Simulation summary

At the r2SCAN meta-GGA level, yttrium nickel phosphide (YNi5P3) [Cmcm, orthorhombic] shows a theoretical E_gap of 0.00 eV.

At the HSE06 hybrid DFT level, intermetallic ZrCo4Pt [F-43m, cubic] shows a theoretical E_gap of 0.00 eV.

At the HSE06 hybrid DFT level, tin molybdenum telluride (SnMo6Te6) [C2/m, monoclinic] shows a theoretical E_gap of 0.00 eV.

At the r²SCAN+rVV10 level, magnesium scandium selenide (Mg2Sc2Se5) [C2/m, monoclinic] shows a theoretical E_gap of 1.39 eV.

According to DD-RSH-CAM, half-Heusler SnIrTa has a theoretical E_gap of 1.42 eV. In experiments on it, the optical gap is 2.4 eV (diffuse reflectance).

According to HISS, intermetallic Ca2YCu3 [P4/mmm, tetragonal] has a theoretical E_gap of 0.00 eV.

At the DFT (PBEsol) level, calcium tantalum oxide (Ca2Ta2O7) [Fd-3m, cubic] (under 5 GPa) shows a theoretical E_gap of 2.41 eV.

According to r2SCAN meta-GGA, magnesium nickel oxide (MgNi2O4) [Fd-3m, cubic] has a theoretical E_gap of 0.00 eV.

According to HSE06 hybrid DFT, a chemically disordered alloy of Sc0.875Gd0.125AlO3 [Pnma, orthorhombic] has a theoretical E_gap of 6.55 eV.

At the TASK level, titanium palladium germanide (TiPdGe) [F-43m, cubic] (biaxial ε∥ = -1.5%, (110) plane) shows a theoretical E_gap of 0.74 eV.

According to TPSSh, ordered AlAs0.5Sb0.5 [R3m, rhombohedral] (under uniaxial strain of +3% in the [0001] direction, other dimensions fixed) has a theoretical E_gap of 1.05 eV.

At the HSE06 hybrid DFT level, thallium cadmium fluoride (TlCd2F5) [Cmcm, orthorhombic] shows a theoretical E_gap of 4.32 eV.

At the evGW0@r²SCAN level, BSe [R-3m, rhombohedral] (biaxial ε∥ = +1.6%, (0001) plane) shows a theoretical E_gap of 2.84 eV.

At the HSE06 hybrid DFT level, Sr2CaTe3 [Immm] shows a theoretical E_gap of 2.38 eV.

At the HSE06+D3(BJ) level, Zr3Se5Te [R3, rhombohedral] (biaxial ε∥ = -3%, (0001) plane) (remark: doubtful) shows a theoretical E_gap of 0.29 eV.

At the SG4 level, ilmenite-type ZnSiO3 [R-3, rhombohedral] (biaxial ε∥ = -1%, (10-10) plane) shows a theoretical E_gap of 3.95 eV.

According to HSE06 hybrid DFT, a (100)-oriented surface of calcium lanthanum telluride (CaLa4Te5) [I4/mmm, tetragonal] (thickness t = 9.0 Å) has a theoretical E_gap of 0.00 eV.

According to HSE06 hybrid DFT, AlCaSiO4F [C2/c, monoclinic] has a theoretical E_gap of 7.27 eV.

At the r2SCAN meta-GGA level, manganese selenide (MnSe) [P-3m1, trigonal] (biaxial ε∥ = -1%, (0001) plane) shows a theoretical E_gap of 1.37 eV. Measurements on unstrained MnSe (NaCl type, Fm-3m) find a band gap of 2.5 eV.

According to HSE06 hybrid DFT, barium magnesium hydride (Ba2Mg3H10) [C2/m, monoclinic] has a theoretical E_gap of 4.04 eV.

According to r2SCAN meta-GGA, Sc3Co8Ga [R3m] has a theoretical E_gap of 0.00 eV.

At the r²SCAN+rVV10 level, cesium potassium lithium selenide (Cs2KLiSe2) [Ibam, orthorhombic] shows a theoretical E_gap of 2.71 eV.

According to r²SCAN+rVV10, HgK2SiS4 [C2, monoclinic] has a theoretical E_gap of 2.57 eV.

At the r2SCAN meta-GGA level, titanium nickel phosphide (Ti3Ni7P4) [C2/m, monoclinic] shows a theoretical E_gap of 0.00 eV.